Simulation summary

Calculations on Heusler LuPbPd2 (Fm-3m, no. 225) with phonons alone in r2SCAN, at 300 K yield an electron mean free path at 300 K of 3.8 nm. With r2SCAN, we obtain for SbSeI (C2/m) an optical dielectric constant of 9.06. Calculations on TbTl (Pm-3m, no. 221) with PBEsol, at 300 K with vibrations yield an atomic volume at 300 K with phonon contributions (PBEsol) of 26.51 Å³ per atom. In experiments on TbTl (Pm-3m), the volume is 26.58 Å³/atom (diffraction). Calculations on KCl3 (potassium trichloride) (C2/m, no. 12) with HSE06 yield a computed electronic band gap of 3.46 eV.